Calculated properties

Crystal & Space group & System & Functional & Result & lab value \\
\hline
CSi3 & P3m1 & - & PBEsol & wavenumber of the lowest-lying optical phonon at the Brillouin zone centre (negative if imaginary) 131.3 cm^-1; linear CTE α$_{avg}$ (300 K) -0.957 ppm/K; linear thermal expansivity normal to the c-axis at 300 K -5.956 ppm/K; linear thermal expansion coefficient parallel to the c axis at 300 K 9.039 ppm/K; Grüneisen coefficient at a temperature of 300 K -0.135; heat capacity C$_{p}$ at 300 K 73.48 J/(mol K) & - \\
hexagonal delafossite CuYO$_{2}$ & - & - & PBEsol & wavenumber of the lowest-lying optical phonon at the Brillouin zone centre (negative if imaginary) 36.05 cm^-1; heat capacity C$_{p}$ at 300 K 81.28 J/(mol K); entropy S at T = 298.15 K 100.16 J/(mol K) & - \\
Ga$_{4}$As$_{3}$Sb & I$\bar{4}$2m, No. 121 & - & PET-OMAD-S (machine-learned potential) & wavenumber of the lowest-lying optical phonon at the Brillouin zone centre (negative if imaginary) 71.68 cm^-1; linear CTE α$_{avg}$ (300 K) 5.952 ppm/K; Grüneisen coefficient at a temperature of 300 K 0.657; heat capacity C$_{p}$ at 300 K 188.32 J/(mol K); entropy S at T = 298.15 K 278.40 J/(mol K) & - \\
Cr3Si-type Nb$_{3}$Sb & - & - & PBEsol & wavenumber of the lowest-lying optical phonon at the Brillouin zone centre (negative if imaginary) 112.2 cm^-1; linear CTE α$_{avg}$ (300 K) 6.955 ppm/K; Grüneisen coefficient at a temperature of 300 K 1.772; heat capacity C$_{p}$ at 300 K 96.60 J/(mol K); entropy S at T = 298.15 K 126.76 J/(mol K) & Nb0.75Sb0.25 (alloy, Pm-3n): heat capacity 24.45 J/(mol K) (300 K, heat-pulse calorimetry) \\
niobium diarsenide (NbAs$_{2}$) & C2/m, No. 12 & - & PBEsol & wavenumber of the lowest-lying optical phonon at the Brillouin zone centre (negative if imaginary) 131.6 cm^-1; linear CTE α$_{avg}$ (300 K) 6.867 ppm/K; Grüneisen coefficient at a temperature of 300 K 1.315; heat capacity C$_{p}$ at 300 K 69.72 J/(mol K); entropy S at T = 298.15 K 85.56 J/(mol K) & - \\
hcp magnesium metal (Mg) & - & - & PET-OMAD-S (machine-learned potential) & wavenumber of the lowest-lying optical phonon at the Brillouin zone centre (negative if imaginary) 127.1 cm^-1; linear CTE α$_{avg}$ (300 K) 27.08 ppm/K; linear thermal expansivity normal to the c-axis at 300 K 27.73 ppm/K; linear thermal expansion coefficient parallel to the c axis at 300 K 25.78 ppm/K; Grüneisen coefficient at a temperature of 300 K 1.657; heat capacity C$_{p}$ at 300 K 24.44 J/(mol K) & linear thermal expansion coefficient 25.2 10⁻⁶/K (293 K, 99.8% Mg), linear thermal expansion coefficient 26.1 10⁻⁶/K (hcp, single crystal, in the basal plane, 293 to 373 K, direct dilatometry), linear thermal expansion coefficient 26 10⁻⁶/K (along c, 293 K), Grüneisen parameter 1.46 (at normal volume (V/V0 = 1)), heat capacity 25 J/(mol K) (300 K) \\
wurtzite HgS & P63mc & - & PBEsol & wavenumber of the lowest-lying optical phonon at the Brillouin zone centre (negative if imaginary) 24.67 cm^-1; linear thermal expansion coefficient parallel to the c axis at 300 K 7.241 ppm/K; Grüneisen coefficient at a temperature of 300 K 0.354; heat capacity C$_{p}$ at 300 K 47.04 J/(mol K); entropy S at T = 298.15 K 87.68 J/(mol K) & HgS (P3121): linear thermal expansion coefficient 18.8 10⁻⁶/K (along c, 293 to 473 K); HgS (phase not stated): heat capacity 48.4 J/(mol K) (298 K), standard entropy 82.4 J/(mol K) (298 K) \\
PdHg$_{2}$ & P4/mmm, No. 123 & - & PET-OMAD-S (machine-learned potential) & wavenumber of the lowest-lying optical phonon at the Brillouin zone centre (negative if imaginary) 43.84 cm^-1; linear CTE α$_{avg}$ (300 K) 13.13 ppm/K; linear thermal expansivity normal to the c-axis at 300 K 19.84 ppm/K; linear thermal expansion coefficient parallel to the c axis at 300 K -0.303 ppm/K; Grüneisen coefficient at a temperature of 300 K 1.693; heat capacity C$_{p}$ at 300 K 74.76 J/(mol K) & - \\
rhombohedral LN (LiNbO3) & R3c, No. 161 & at p = 8 GPa & PET-OMAD-S (machine-learned potential) & wavenumber of the lowest-lying optical phonon at the Brillouin zone centre (negative if imaginary) 140.2 cm^-1; linear CTE α$_{avg}$ (300 K) 6.971 ppm/K; Grüneisen coefficient at a temperature of 300 K 1.007; heat capacity C$_{p}$ at 300 K 92.85 J/(mol K); entropy S at T = 298.15 K 81.70 J/(mol K) & LiNbO3 (R3c) at ambient pressure: linear thermal expansion coefficient 11.1 10⁻⁶/K (polycrystal, 293 K), heat capacity 93 J/(mol K) (single crystal, congruent composition); LiNbO3 (hexagonal, R3c) at ambient pressure: standard entropy 85.4 J/(mol K) (298 K) \\
YCo$_{2}$Si$_{2}$ & I4/mmm, No. 139 & - & PET-OMAD-S (machine-learned potential) & wavenumber of the lowest-lying optical phonon at the Brillouin zone centre (negative if imaginary) 174.7 cm^-1; linear CTE α$_{avg}$ (300 K) 8.203 ppm/K; Grüneisen coefficient at a temperature of 300 K 1.448; heat capacity C$_{p}$ at 300 K 108.95 J/(mol K); entropy S at T = 298.15 K 116.50 J/(mol K) & - \\
HgZnS$_{2}$ & R3m, No. 160 & - & PBEsol & wavenumber of the lowest-lying optical phonon at the Brillouin zone centre (negative if imaginary) 37.76 cm^-1; linear CTE α$_{avg}$ (300 K) 5.163 ppm/K; Grüneisen coefficient at a temperature of 300 K 0.597; heat capacity C$_{p}$ at 300 K 92.48 J/(mol K); entropy S at T = 298.15 K 146.08 J/(mol K) & - \\
YAu$_{2}$ & I4/mmm, No. 139 & - & PET-OMAD-S (machine-learned potential) & wavenumber of the lowest-lying optical phonon at the Brillouin zone centre (negative if imaginary) 80.98 cm^-1; linear CTE α$_{avg}$ (300 K) 14.27 ppm/K; linear thermal expansivity normal to the c-axis at 300 K 15.19 ppm/K; linear thermal expansion coefficient parallel to the c axis at 300 K 12.41 ppm/K; Grüneisen coefficient at a temperature of 300 K 2.257; heat capacity C$_{p}$ at 300 K 75.18 J/(mol K) & - \\
moissanite-6H (carborundum) (SiC) & - & - & PBEsol & wavenumber of the lowest-lying optical phonon at the Brillouin zone centre (negative if imaginary) 139.7 cm^-1; linear CTE α$_{avg}$ (300 K) 2.292 ppm/K; linear thermal expansivity normal to the c-axis at 300 K 2.246 ppm/K; linear thermal expansion coefficient parallel to the c axis at 300 K 2.383 ppm/K; Grüneisen coefficient at a temperature of 300 K 0.696; heat capacity C$_{p}$ at 300 K 27.32 J/(mol K) & linear thermal expansion coefficient 4.7 10⁻⁶/K (6H), linear thermal expansion coefficient 4.2 10⁻⁶/K (6H, in the basal plane, 273 to 696 K), linear thermal expansion coefficient 4.7 10⁻⁶/K (6H, along c), heat capacity 27 J/(mol K) (6H, 300 K); SiC (phase not stated): Grüneisen parameter 0.76 (300 K) \\
SnSiO$_{4}$ & I4$_{1}$/amd, No. 141 & - & PET-OMAD-S (machine-learned potential) & wavenumber of the lowest-lying optical phonon at the Brillouin zone centre (negative if imaginary) 130.3 cm^-1; linear CTE α$_{avg}$ (300 K) 4.333 ppm/K; Grüneisen coefficient at a temperature of 300 K 0.971; heat capacity C$_{p}$ at 300 K 103.14 J/(mol K); entropy S at T = 298.15 K 93.78 J/(mol K) & - \\
O3-sodium cobalt oxide (NaCoO2) & - & - & LDA & wavenumber of the lowest-lying optical phonon at the Brillouin zone centre (negative if imaginary) 211.2 cm^-1; linear CTE α$_{avg}$ (300 K) 9.256 ppm/K; linear thermal expansivity normal to the c-axis at 300 K 6.173 ppm/K; linear thermal expansion coefficient parallel to the c axis at 300 K 15.42 ppm/K; Grüneisen coefficient at a temperature of 300 K 1.363; heat capacity C$_{p}$ at 300 K 73.68 J/(mol K) & linear thermal expansion coefficient 9.8 10⁻⁶/K (O3-type layered, powder, in the basal plane, 300 K, temperature-dependent synchrotron XRD), linear thermal expansion coefficient 17.1 10⁻⁶/K (O3-type layered, powder, along c, 300 K, temperature-dependent synchrotron XRD) \\
ruthenium diselenide (RuSe$_{2}$) & Pa$\bar{3}$, No. 205 & at p = 4.5 GPa & PBEsol & wavenumber of the lowest-lying optical phonon at the Brillouin zone centre (negative if imaginary) 138.0 cm^-1; linear CTE α$_{avg}$ (300 K) 5.958 ppm/K; Grüneisen coefficient at a temperature of 300 K 1.467; heat capacity C$_{p}$ at 300 K 68.46 J/(mol K); entropy S at T = 298.15 K 77.70 J/(mol K) & RuSe2 (Pa-3) at ambient pressure: linear thermal expansion coefficient 8.87 10⁻⁶/K (powder, 298 K, X-ray diffraction), heat capacity 17.265 cal/(mol K) (298 K); RuSe2 (pyrite type, Pa-3) at ambient pressure: standard entropy 81.6 J/(mol K) (298 K) \\
SrAlSiH & P3m1, No. 156 & - & PBEsol & wavenumber of the lowest-lying optical phonon at the Brillouin zone centre (negative if imaginary) 159.2 cm^-1; linear CTE α$_{avg}$ (300 K) 13.05 ppm/K; linear thermal expansivity normal to the c-axis at 300 K 7.086 ppm/K; linear thermal expansion coefficient parallel to the c axis at 300 K 24.98 ppm/K; Grüneisen coefficient at a temperature of 300 K 1.154; heat capacity C$_{p}$ at 300 K 73.96 J/(mol K) & - \\
hcp zirconium (Zr) & - & at p = 1.5 GPa & PET-OMAD-S (machine-learned potential) & wavenumber of the lowest-lying optical phonon at the Brillouin zone centre (negative if imaginary) 63.67 cm^-1; linear CTE α$_{avg}$ (300 K) 5.715 ppm/K; Grüneisen coefficient at a temperature of 300 K 0.868; heat capacity C$_{p}$ at 300 K 24.21 J/(mol K); entropy S at T = 298.15 K 38.94 J/(mol K) & Zr (P63/mmc) at ambient pressure: Grüneisen parameter 0.82 (298 K), standard entropy 39 J/(mol K) (298 K); Zr (hcp, P63/mmc) at ambient pressure: linear thermal expansion coefficient 5.85 10⁻⁶/K (293 K); Zr (hexagonal, P63/mmc) at ambient pressure: heat capacity 25.36 J/(mol K) \\
SrRh$_{2}$ & Fd$\bar{3}$m, No. 227 & - & PBEsol & wavenumber of the lowest-lying optical phonon at the Brillouin zone centre (negative if imaginary) 80.36 cm^-1; linear CTE α$_{avg}$ (300 K) 12.34 ppm/K; Grüneisen coefficient at a temperature of 300 K 2.065; heat capacity C$_{p}$ at 300 K 76.53 J/(mol K); entropy S at T = 298.15 K 121.65 J/(mol K) & - \\
indium monoiodide (InI) & Cmcm, No. 63 & - & PBEsol & wavenumber of the lowest-lying optical phonon at the Brillouin zone centre (negative if imaginary) 22.64 cm^-1; linear CTE α$_{avg}$ (300 K) 40.15 ppm/K; Grüneisen coefficient at a temperature of 300 K 2.127; heat capacity C$_{p}$ at 300 K 53.34 J/(mol K); entropy S at T = 298.15 K 117.18 J/(mol K) & linear thermal expansion coefficient 11 10⁻⁶/K (along a, 298 to 498 K, X-ray diffraction), heat capacity 12.394 cal/(mol K) (298 K), standard entropy 130 J/(mol K) (298 K) \\
Al3PAs2 & I-4m2 & - & PBEsol & wavenumber of the lowest-lying optical phonon at the Brillouin zone centre (negative if imaginary) 88.47 cm^-1; mean high-frequency relative permittivity 9.150; linear CTE α$_{avg}$ (300 K) 3.568 ppm/K; Grüneisen coefficient at a temperature of 300 K 0.505; heat capacity C$_{p}$ at 300 K 129.96 J/(mol K); entropy S at T = 298.15 K 153.24 J/(mol K) & - \\
CdMgTe$_{2}$ & R3m, No. 160 & - & PBEsol & wavenumber of the lowest-lying optical phonon at the Brillouin zone centre (negative if imaginary) 33.70 cm^-1; linear CTE α$_{avg}$ (300 K) 4.733 ppm/K; Grüneisen coefficient at a temperature of 300 K 0.469; heat capacity C$_{p}$ at 300 K 95.84 J/(mol K); entropy S at T = 298.15 K 171.52 J/(mol K) & - \\
LiPt$_{3}$ & Pm$\bar{3}$m, No. 221 & - & PBEsol & wavenumber of the lowest-lying optical phonon at the Brillouin zone centre (negative if imaginary) 120.6 cm^-1; linear CTE α$_{avg}$ (300 K) 8.738 ppm/K; Grüneisen coefficient at a temperature of 300 K 2.039; heat capacity C$_{p}$ at 300 K 94.20 J/(mol K); entropy S at T = 298.15 K 131.96 J/(mol K) & - \\
TiSi$_{2}$C$_{3}$ & I$\bar{4}$m2, No. 119 & - & PBEsol & wavenumber of the lowest-lying optical phonon at the Brillouin zone centre (negative if imaginary) 209.3 cm^-1; linear CTE α$_{avg}$ (300 K) 2.315 ppm/K; Grüneisen coefficient at a temperature of 300 K 0.606; heat capacity C$_{p}$ at 300 K 92.70 J/(mol K); entropy S at T = 298.15 K 69.00 J/(mol K) & - \\
Ge2Si & I41/amd & - & PET-OMAD-S (machine-learned potential) & wavenumber of the lowest-lying optical phonon at the Brillouin zone centre (negative if imaginary) 81.10 cm^-1; linear CTE α$_{avg}$ (300 K) 4.368 ppm/K; Grüneisen coefficient at a temperature of 300 K 0.553; heat capacity C$_{p}$ at 300 K 66.66 J/(mol K); entropy S at T = 298.15 K 85.17 J/(mol K) & - \\
CuAl & R$\bar{3}$m, No. 166 & - & PBEsol & wavenumber of the lowest-lying optical phonon at the Brillouin zone centre (negative if imaginary) 104.3 cm^-1; linear CTE α$_{avg}$ (300 K) 17.74 ppm/K; Grüneisen coefficient at a temperature of 300 K 2.137; heat capacity C$_{p}$ at 300 K 47.84 J/(mol K); entropy S at T = 298.15 K 60.28 J/(mol K) & CuAl (body-centred orthorhombic): linear thermal expansion coefficient 11.9 10⁻⁶/K; CuAl (C2/m): heat capacity 48.2 J/(mol K) (298 K) \\
LiCu$_{2}$Ge & Fm$\bar{3}$m, No. 225 & - & PET-OMAD-S (machine-learned potential) & wavenumber of the lowest-lying optical phonon at the Brillouin zone centre (negative if imaginary) 115.8 cm^-1; linear CTE α$_{avg}$ (300 K) 24.15 ppm/K; Grüneisen coefficient at a temperature of 300 K 2.317; heat capacity C$_{p}$ at 300 K 95.08 J/(mol K); entropy S at T = 298.15 K 131.92 J/(mol K) & - \\
Nb$_{3}$Ir & Pm$\bar{3}$n, No. 223 & - & PBEsol & wavenumber of the lowest-lying optical phonon at the Brillouin zone centre (negative if imaginary) 108.5 cm^-1; linear CTE α$_{avg}$ (300 K) 5.412 ppm/K; Grüneisen coefficient at a temperature of 300 K 1.633; heat capacity C$_{p}$ at 300 K 97.00 J/(mol K); entropy S at T = 298.15 K 132.52 J/(mol K) & - \\
GaAl$_{2}$Sb$_{2}$As & I$\bar{4}$m2, No. 119 & - & PBEsol & wavenumber of the lowest-lying optical phonon at the Brillouin zone centre (negative if imaginary) 54.76 cm^-1; linear CTE α$_{avg}$ (300 K) 4.736 ppm/K; Grüneisen coefficient at a temperature of 300 K 0.582; heat capacity C$_{p}$ at 300 K 138.06 J/(mol K); entropy S at T = 298.15 K 200.40 J/(mol K) & - \\
hcp yttrium (Y) & - & - & PBEsol & wavenumber of the lowest-lying optical phonon at the Brillouin zone centre (negative if imaginary) 87.96 cm^-1; Grüneisen coefficient at a temperature of 300 K 0.666; heat capacity C$_{p}$ at 300 K 25.73 J/(mol K); entropy S at T = 298.15 K 44.37 J/(mol K) & Grüneisen parameter 1 (295 K, from tabulated expansion), heat capacity 26.4 J/(mol K) (298 K), standard entropy 10.62 cal/(mol K) (SOL-A, 298 K) \\
2H-copper indium oxide (CuInO2) & - & - & PET-OMAD-S (machine-learned potential) & wavenumber of the lowest-lying optical phonon at the Brillouin zone centre (negative if imaginary) 31.65 cm^-1; linear CTE α$_{avg}$ (300 K) 2.333 ppm/K; linear thermal expansivity normal to the c-axis at 300 K -2.604 ppm/K; linear thermal expansion coefficient parallel to the c axis at 300 K 12.21 ppm/K; Grüneisen coefficient at a temperature of 300 K 0.357; heat capacity C$_{p}$ at 300 K 80.96 J/(mol K) & - \\
RuTe2 & Pa-3 & - & PBEsol & wavenumber of the lowest-lying optical phonon at the Brillouin zone centre (negative if imaginary) 100.9 cm^-1; linear CTE α$_{avg}$ (300 K) 6.995 ppm/K; Grüneisen coefficient at a temperature of 300 K 1.522; heat capacity C$_{p}$ at 300 K 71.25 J/(mol K); entropy S at T = 298.15 K 96.54 J/(mol K) & heat capacity 72.42 J/(mol K) (powder, 298.15 K, adiabatic calorimetry), standard entropy 94.95 J/(mol K) (powder, 298.15 K, adiabatic calorimetry) \\